Computed values

With DFT-r2SCAN, we obtain for CsBePO₄ [F4̄3m] a magnetic moment of 0.00 μB per atom.
Calculations on ilmenite-type MnTiO₃ with r2SCAN+U+rVV10 yield a magnetic moment of 0.00 μB per atom.
Calculations on Ca₂FeO₄ [P2₁/c] with r2SCAN+U (remark: the magnetic order is undecided) yield a magnetic moment of 0.57 μB per atom.
Calculations on Pt₃Al [R3̄c] with DFT-r2SCAN yield a magnetic moment of 0.00 μB per atom.
With DFT-r2SCAN, we obtain for Zr2FeH2 [I4/mmm] a magnetic moment of 0.00 μB per atom.
Calculations on YZnH [P4/nmm] with DFT-PBEsol yield a magnetic moment of 0.00 μB per atom.
With DFT-r2SCAN, we obtain for Mn2ScMoO6 [P1] a magnetic moment of 0.00 μB per atom.
Calculations on MgZnMo₃N₅ [P3m1] with DFT-r2SCAN yield a magnetic moment of 0.00 μB per atom.
Calculations on Ac₃Ni₄Si₄ [I4/mmm] with r2SCAN+rVV10 yield a magnetic moment of 0.00 μB per atom.
Calculations on V₂B₃ [Cmcm] with DFT-r2SCAN yield a magnetic moment of 0.00 μB per atom.
With DFT-r2SCAN, we obtain for Eu2AlH6Cl [P-3m1] (remark: the magnetic order is undecided) a magnetic moment of 1.40 μB per atom.
With DFT-PBEsol, we obtain for Cs₂Se₂ [Immm] a magnetic moment of 0.00 μB per atom.
With r2SCAN+D4, we obtain for ThZrIr2Sb2 [I-42d] a magnetic moment of 0.00 μB per atom.
Calculations on AgMnTeI [Cc] with DFT-r2SCAN yield a magnetic moment of 0.00 μB per atom.
Calculations on YBi₂O₄Br [P4/mmm] with DFT-r2SCAN yield a magnetic moment of 0.00 μB per atom.
Calculations on KNaAu [Pnma] with DFT-r2SCAN yield a magnetic moment of 0.00 μB per atom.
With r2SCAN+rVV10, we obtain for HfTe5 [Cmcm] a magnetic moment of 0.00 μB per atom.
Calculations on CsV₂OS₂ [P4/mmm] with r2SCAN+rVV10 yield a magnetic moment of 0.00 μB per atom.
With DFT-PBE, we obtain for ScS [P6₃/mmc] a magnetic moment of 0.00 μB per atom.
With DFT (LDA), we obtain for Mg₂Pd [Pnma] a magnetic moment of 0.00 μB per atom.
With r2SCAN+rVV10, we obtain for Be₉Te₆Se₂Br₂ [P222] a magnetic moment of 0.00 μB per atom.
With r2SCAN+rVV10, we obtain for ilmenite-type NiTiO₃ a magnetic moment of 0.00 μB per atom. When NiTiO3 (R-3) is measured, the saturation moment per atom is 0.446 μB (in a saturating field, 1.5 K, pulsed-field magnetisation).
With DFT-HSE06, we obtain for LiBC [P6₃/mmc] a magnetic moment of 0.00 μB per atom.
With DFT-HSE06, we obtain for Zn₂Sb₃I [C2/c] a magnetic moment of 0.00 μB per atom.
Calculations on K₂PtBr₆ [P4/mnc] with DFT-PBE yield a magnetic moment of 0.00 μB per atom.
Calculations on GdBO₃ [Pnma] with DFT-r2SCAN yield a magnetic moment of 0.00 μB per atom. Measurements on GdBO3 (C2/c) find a saturation moment per atom of 1.32 μB (powder, 2 K, magnetisation saturated in 9 T).
Calculations on Na₃BiO₃ [R3̄] with DFT-PBE yield a magnetic moment of 0.00 μB per atom.
With DFT-r2SCAN, we obtain for SrHg2F4 [R-3m] a magnetic moment of 0.00 μB per atom.
With DFT-r2SCAN, we obtain for SrZnOsO5 [C2/c] (remark: the magnetic order is undecided) a magnetic moment of 0.25 μB per atom.
Calculations on LiSrSb [P6̄2m] with DFT (LDA) yield a magnetic moment of 0.00 μB per atom.
With optB86b-vdW, we obtain for TlBiOF₂ [P4/nmm] a magnetic moment of 0.00 μB per atom.
Calculations on Li₂ZrWO₆ [R3] with DFT-r2SCAN yield a magnetic moment of 0.00 μB per atom.